Computed values

PBEsol gives rhombohedral AlCu (space group R-3m) a c<sub>13</sub> of 70.34 GPa, a c<sub>33</sub> of 271.7 GPa, a c<sub>44</sub> of 51.71 GPa, a VRH Poisson's ratio of 0.331, a longitudinal sound speed in the polycrystalline material of 5.655 km/s and an aggregate shear-wave velocity V<sub>S</sub> of 2.842 km/s.
r2SCAN predicts that orthorhombic AgTe<sub>3</sub> (space group P2<sub>1</sub>2<sub>1</sub>2) has a calculated E<sub>gap</sub> of 0.00 eV. Experiment gives AgTe3 (phase not stated) a band gap of 0 eV (a metal, no gap).
PET-OMat-S (machine-learned potential) gives a sheet of Ge2TeSe (+2% uniaxial strain along a shortest lattice vector, other dimensions held) an E(ε) − E(0) of 2.154 meV atom⁻¹ and a 2D uniaxial stress σ (positive in tension) of 0.731 N/m.
r2SCAN+D4 predicts that ZnCN2 (space group I-42d) has an electron effective mass of 0.78 m0.
HSE06 predicts that chalcopyrite CuBSe<sub>2</sub> has a calculated E<sub>g</sub> (direct) of 2.40 eV.
r2SCAN gives TaRu (space group P4/mmm) a crystal density of 14.89 g cm⁻³, an atomization energy per atom of 7.48 eV atom⁻¹ and an electronic density of states at the Fermi level N(E<sub>F</sub>) of 0.92 per eV per atom. When it is measured, the density is 14.83 g/cm³ (L1_0).
PBEsol predicts that hexagonal VNb<sub>2</sub>N<sub>3</sub> (space group P-6m2) (remark: doubtful) has an intrinsic resistivity at 300 K of 31.7 micro-ohm cm.
r2SCAN predicts that RhHg2 (space group P4/mmm) has an E<sub>form</sub> of -0.05 eV atom⁻¹. In experiments on it, the formation enthalpy is -13.6 kcal/mol (vapour pressure).
PET-OMat-S (machine-learned potential) gives tetragonal MgZn<sub>2</sub>SSe<sub>2</sub> (space group I-4m2) an E<sub>form</sub> of -0.90 eV atom⁻¹.
r2SCAN gives hcp lutecium (biaxially strained by +3% in the (0001) plane, cell otherwise fixed) an in-plane ρλ product of 15.96 10⁻¹⁶ Ω m², a c-axis resistivity scaling figure of merit (ρ<sub>0λ</sub>) of 6.348 10⁻¹⁶ Ω m², an E(ε) − E(0) of 19.42 meV atom⁻¹ and an average in-plane normal stress (+ tensile, − compressive) of 3.352 GPa.
PBEsol+DMFT at 600 K with a fixed double counting, paramagnetic predicts that LiCo3Rh4 (space group Im-3m) (double counting: fixed, kelvin: 600) has an energy gap from paramagnetic DMFT of 0.0 eV, an effective mass enhancement from dynamical mean-field theory of 3.5, a Sommerfeld coefficient γ per formula unit from DMFT of 215.5 mJ/(mol K²), a maximum persistent local moment μ<sub>loc</sub> (one Cartesian component, paramagnetic DMFT) of 1.5 μ_B and a max. local √⟨m_z²⟩ (DMFT) of 1.89 μ_B.
MACE-MPA-0 (machine-learned potential) predicts that trigonal VNbN (space group P3m1) has a softest optical mode frequency at q = 0 (negative if unstable) of 132.1 1/cm.
r2SCAN, of the electrons alone, at long wavelengths gives rhombohedral La<sub>2</sub>CBr<sub>2</sub> (space group R-3m) a refractive index (RI) of 2.671 and a birefringence of 0.765.
PBEsol gives tetragonal MgTi<sub>3</sub>ON<sub>3</sub> (space group P4/mmm) an electrical resistivity due to phonon scattering at room temperature along the least resistive direction of 15.28 micro-ohm cm, a maximum-to-minimum directional resistivity ratio of 50.94 and an electrical resistivity of a square nanowire 8 nm wide at room temperature of 21.8 micro-ohm cm.
HSE06 predicts that Ba2TeO3 (space group Imm2) has a calculated E<sub>g</sub> (direct) of 1.35 eV.
r2SCAN+rVV10 gives CsInSiF6 (space group F-43m) a volume of 17.6 Å3/atom.
PBEsol gives rhombohedral InAlPSb (space group R3m) (ε_[11-20] = +2%, uniaxial) an E(ε) − E(0) of 2.512 meV atom⁻¹ and a uniaxial stress (+ tensile, − compressive) of 1.575 GPa.
HSE06 gives rhombohedral InRh(BO<sub>3</sub>)<sub>2</sub> (space group R-3) a calculated E<sub>gap</sub> of 4.11 eV.
r2SCAN+rVV10 predicts that tetragonal KBrCl<sub>4</sub> (space group I4/mcm) has a net spin moment of 0.00 Bohr magnetons per atom.
HSE06 predicts that orthorhombic bismuth thioiodide (space group Pmmn) has a calculated E<sub>gap</sub> of 1.89 eV. In experiments on BiSI (Pnma), the band gap is 1.56 eV (experimental value quoted from Springer Materials).
PBEsol gives triclinic SnGeSi<sub>22</sub> (space group P1) an orientationally averaged effective hole mass (harmonic average) of 0.208 m0 and an enthalpy of mixing ΔH<sub>mix</sub> from the Cm end members GeSi<sub>11</sub> and SnSi<sub>11</sub> of 0.490 meV atom⁻¹.
r2SCAN+rVV10 predicts that Ba5SrC12O12N12 (space group R-3) has a net spin moment of 0.00 Bohr magnetons per atom.
r2SCAN gives rhombohedral LiSbS<sub>2</sub> (space group R-3m) a crystal density of 3.92 g cm⁻³, an energy above the lowest-energy combination of other phases of 60 meV atom⁻¹ and an atomization energy per atom of 3.23 eV atom⁻¹.
r2SCAN+rVV10, for the best-conducting or the mean polarisation predicts that rhombohedral Hg<sub>3</sub>Ge (space group R-3m) has a lowest plasmon energy ħω_p (highest-conductivity or averaged polarization) of 10.83 eV.
LAK gives A15 Nb<sub>3</sub>Ga (fixed Nb<sub>3</sub>Sn cell) a mean density of states in a window of roughly ±0.2 eV centred on E<sub>F</sub> of 1.547 states/eV per atom.
r2SCAN predicts that BaNiIn2 (space group Cmcm) has a spectrally averaged (700–1350 nm) volume-normalised absorption of a small nanosphere in water of 5.7 μm² per μm³ and a spectrally averaged (400–700 nm) volume-normalised absorption of a small nanosphere in water of 26.6 μm² per μm³.
PBE predicts that a L12 PdCu<sub>3</sub>(111) slab (space group Pm-3m) (4.2 Å thick layer) (remark: doubtful: it includes the strain energy of another functional's geometry) has a surface energy γ of 1.31 J m-2.
HSE06 gives rhombohedral Cs<sub>3</sub>Ag<sub>3</sub>Bi<sub>2</sub> (space group R-3m) a calculated E<sub>g</sub> (direct) of 1.88 eV.
r2SCAN predicts that the (11-20) surface of Ga4P2AsSb (space group R3m) (6.1 Å film) has a conduction band minimum below the vacuum level of 4.81 eV.
PBE gives cubic ordered Ba0.5Sr0.5HfO3 (space group Fm-3m, no. 225) an E<sub>form</sub> of -3.39 eV atom⁻¹.
PBE predicts that cubic Mg<sub>3</sub>RuP<sub>2</sub> (space group Pn-3m) has a volume of 17.4 Å3/atom.
HSE06 predicts that delafossite LaCuO<sub>2</sub> (at p = 16 GPa) has a calculated E<sub>g</sub>^dir of 4.086 eV.